Simulation summary

crystal & space group & system & theory & remark & result & expt. \\
\hline
Hf$_4$MoZn$_3$ & P4/mmm & - & r2SCAN & - & ω$_p$ 3.53 eV; rms Fermi velocity ⟨v_F²⟩^(1/2) 4.11 ×10⁵ m/s; bulk resistivity × electron mean free path 17.2 ×10⁻¹⁶ Ω m²; lowest Drude plasma frequency 2.53 eV; ω$_p$,max 3.94 eV; ρ$_{0λ}$ along the best axis 14.3 ×10⁻¹⁶ Ω m² & - \\
KPr(SeO$_4$)$_2$ & P2$_1$/c & - & r2SCAN & - & rigidity modulus 25.1 GPa; modulus of elasticity 62.6 GPa; negative ratio of transverse to axial strain 0.25; calculated density 4.30 g/cm^3; modulus of hydrostatic compression 39.4 GPa; universal anisotropy 0.62 & - \\
La2Ni2Ga & C2/c & - & r2SCAN & metallic, and in good metals electrons carry most of the heat & ratio of bulk to shear moduli (K/G) 2.86; longitudinal speed of sound 3.86 km s⁻¹; S-wave velocity V$_S$ 1.88 km s⁻¹; v$_m$ 2.11 km s⁻¹; Debye temperature θ$_D$ 230 K; minimum lattice thermal conductivity κ$_{min}$ 0.57 W/mK & - \\
GaSbS$_4$ & P2/m & - & r2SCAN+rVV10 & - & r2SCAN-BTE κ$_l$ ∥ a at 300 K 7.09 W/mK; lattice thermal cond. κ$_{latt}$ ∥ b (T = 300 K, r2SCAN, Boltzmann eq.) 8.41 W/mK; c-axis lattice thermal conductivity at 300 K from the Boltzmann transport equation with r2SCAN 1.92 W/mK; mean free path above which phonons carry half of the heat at 300 K (Boltzmann transport, r²SCAN) 39.0 nm; average LTC at 300 K excluding isotope scattering, from r2SCAN Boltzmann transport calculations 5.83 W/mK; 4-phonon to total scattering rate ratio for heat-carrying modes (phonon BTE, r2SCAN, 300 K) 5.3 % & - \\
In(101) bonded to Mg-ended KMgF$_3$(001) & - & - & r2SCAN+rVV10 with HSE06 band edges & - & n-type barrier height 4.26 eV & - \\
Ta3Ag2 & Fmmm & - & r2SCAN & - & calculated density 14.37 g/cm^3; average nearest-neighbor distance 2.809 angstrom; mean interatomic distance between silver and its 14 nearest neighbouring atoms 3.030 angstrom & - \\
K3Ta3O6(BO3)2 & P-62m & - & r2SCAN & - & electron density-of-states effective mass 0.65 m_0; N$_c$ at 300 K 1.3e+19 cm⁻³; energy separation between the two lowest conduction bands 0.43 eV; effective mass of a hole (m*$_h$) 5.2 m_0; m*$_{DOS}$,h 12 m_0; N$_v$ at 300 K 9.9e+20 cm⁻³ & - \\
Ni2GeSi & Pmn21 & - & HSE06 & - & theoretical band gap 0.00 eV & - \\
VMoNbC$_3$ & Imm2 & - & PET-OMat-S (machine-learned potential) & - & E$_f$ -0.28 eV/atom & - \\
Mo$_2$AuC & R$\bar{3}$m & - & SOGGA & - & mean atomic volume 13.5 Å3/atom & - \\
MgIn$_2$SnP$_4$ & I$\bar{4}$2m & bands: hse06, direction: fastest, kelvin: 300, field: 100, length: 50 & ensemble Monte Carlo (on r2SCAN's valleys corrected by HSE06) & - & average electron velocity over the first 50 nm at 100 kV/cm 3.76 10⁷ cm/s; electron mobility parallel to the electric field (Monte Carlo) 2400 cm²/Vs & - \\
TaNiSi & F$\bar{4}$3m & P = 10 GPa & HSE06 & without LO-TO splitting & ω$_{max}$(Γ) 339 cm⁻¹ & - \\
C$_{15}$H$_{14}$Cl$_2$FNO$_3$ & P$\bar{1}$ & - & HSE06 & - & theoretical direct gap E$_g$^dir 4.33 eV; theoretical band gap with SOC 4.28 eV & - \\
monoclinic Cr$_3$Se$_4$ & - & - & r2SCAN+DMFT at 600 K with a fixed double counting & - & resistivity change with the assumed scattering rate scaled by 0.1 6 %; thermoelectric power factor S²σ of the paramagnetic phase at 600 K from DMFT 0.1 μW/(cm K²); paramagnetic-state electron thermal conductivity at 600 K from dynamical mean-field theory 2.5 W/mK & - \\
TaAu$_2$ & I4/mmm & - & r2SCAN+rVV10 & - & E$_f$ 0.02 eV/atom & - \\
orthorhombic sodium tantalate & Pnma & - & PBE0 & - & E$_f$ -2.76 eV/atom & formation enthalpy = -1378 kJ/mol, or -2.856 eV/atom (orthorhombic perovskite, powder, 298 K, oxide melt solution calorimetry with thermochemical cycle) \\
OsPr$_{3}$I$_{3}$ & P2$_{1}$/m & - & r2SCAN+rVV10 & - & effective mass of holes in the b direction 0.28 m_0; m$_h$* along c 0.98 m_0; hole effective mass along a* 5.0 m_0 & - \\
Ag$_3$Al & Pm$\bar{3}$m & - & PBEsol & - & mean atomic volume 16.2 Å3/atom & - \\
In$_2$CuMnS$_4$ & I$\bar{4}$2m & - & PBEsol & - & average DOS within approximately ±0.4 eV of the Fermi level 0.337 states/eV per atom; spin polarisation in the vicinity of the Fermi level -63.94 %; largest on-site spin moment 3.704 μB & - \\
Mg$_2$HgCdS$_4$ & I$\bar{4}$2m & 300 K & r2SCAN & - & κ$_{ph}$ 3.9 W/mK; isotopically pure lattice thermal conductivity 4.0 W/mK; lattice thermal conductivity at a grain size of 100 nm 2.5 W/mK; lattice thermal diffusivity (D$_{lat}$) 2.5 mm²/s; C$_V$ 1.56 MJ/(m³ K); heat-capacity-weighted relative anharmonic linewidth (% of phonon frequency) 2.3 & - \\
P-4m2 InGaAs2(112) [zincblende (110)] on Ia-3 Lu2O3(110) & - & - & r2SCAN+rVV10 & - & ideal work of separation (W$_{sep}$) 0.69 J m⁻²; minimum interfacial distance 1.96 angstrom; interfacial dipole 1.65 eV & - \\
MgMo$_2$Si$_2$ & P4/mbm & (100) facet, outermost layer half a layer of Mg, subsurface Si & r2SCAN & - & work function 3.92 eV & - \\
YCoGe$_2$ & Cmcm & - & r2SCAN & - & abs. cross section per particle volume (small sphere in water, 400–700 nm) 15 μm²/μm³; abs. cross section per particle volume (small sphere in water, 700–1350 nm) 8.5 μm²/μm³ & - \\
CuHg$_2$GaS$_4$ & I$\bar{4}$ & - & r2SCAN & - & net magnetization 0.00 μ_B/atom & - \\
Mg$_3$Rh$_4$Si & I4/mmm & - & r2SCAN & - & λ$_e$-ph 0.15; Σλ_ν/λ for the three lowest phonon branches (ν = 1–3) 31 %; critical temperature for superconductivity 0.00 K; T$_c$ (anisotropic) 0.00 K; renormalized Sommerfeld coefficient γ$_0$(1 + λ$_{ep}$) 6.9 mJ/(K² mol of formula units); density of states at the Fermi level for both spins 0.32 per eV per atom & - \\
Pd$_4$Au$_3$In & P4/mmm & - & r2SCAN & - & bulk elastic modulus 161 GPa & - \\
In3GaAl3P7 & R3m & - & PET-MAD-S 1.6 (machine-learned potential) & - & mean atomic volume 22.6 Å3/atom & - \\
Lu$_5$Tc$_2$O$_{12}$ & C2/m & - & r2SCAN & - & technetium electric field gradient (V$_{zz}$) 14.0 ×10²¹ V/m²; EFG asymmetry parameter η at the Tc site 0.04; magnitude of C$_Q$(Tc) 43.7 MHz; Tc NQR frequency ν$_{NQR}$ (highest line) 7.27 MHz & - \\
MgB$_2$C$_2$ & I4/mcm & - & PBEsol & - & wavenumber of the lowest-lying optical phonon at the Brillouin zone centre (negative if imaginary) 87.78 cm⁻¹; mean electronic dielectric constant ε$_∞$ 17.65; mean long-wavelength refractive index 4.202 & - \\
Ca$_4$CoNi$_2$C$_5$ & C2/m & - & r2SCAN & - & ratio of bulk to shear moduli (K/G) 2.53; longitudinal speed of sound 6.01 km s⁻¹; S-wave velocity V$_S$ 3.06 km s⁻¹; v$_m$ 3.42 km s⁻¹; Debye temperature θ$_D$ 408 K; minimum lattice thermal conductivity κ$_{min}$ 1.1 W/mK & - \\
Zr$_2$ON$_2$ & P1 & - & r2SCAN & - & Zr 4d orbital occupancy per atom 1.9; occupied Zr 4d band centre relative to the VBM -3.20 eV; O 2p orbital occupancy per atom 4.9; occupied O 2p band centre relative to the VBM -3.97 eV; N 2p orbital occupancy per atom 4.2; occupied N 2p band centre relative to the VBM -2.10 eV & - \\
C$_{16}$H$_{15}$N$_2$O$_3$P & P$\bar{1}$ & - & r2SCAN+rVV10 & - & O 2p orbital occupancy per atom 5.0; occupied O 2p band centre relative to the VBM -2.49 eV; N 2p orbital occupancy per atom 3.6; occupied N 2p band centre relative to the VBM -4.71 eV & - \\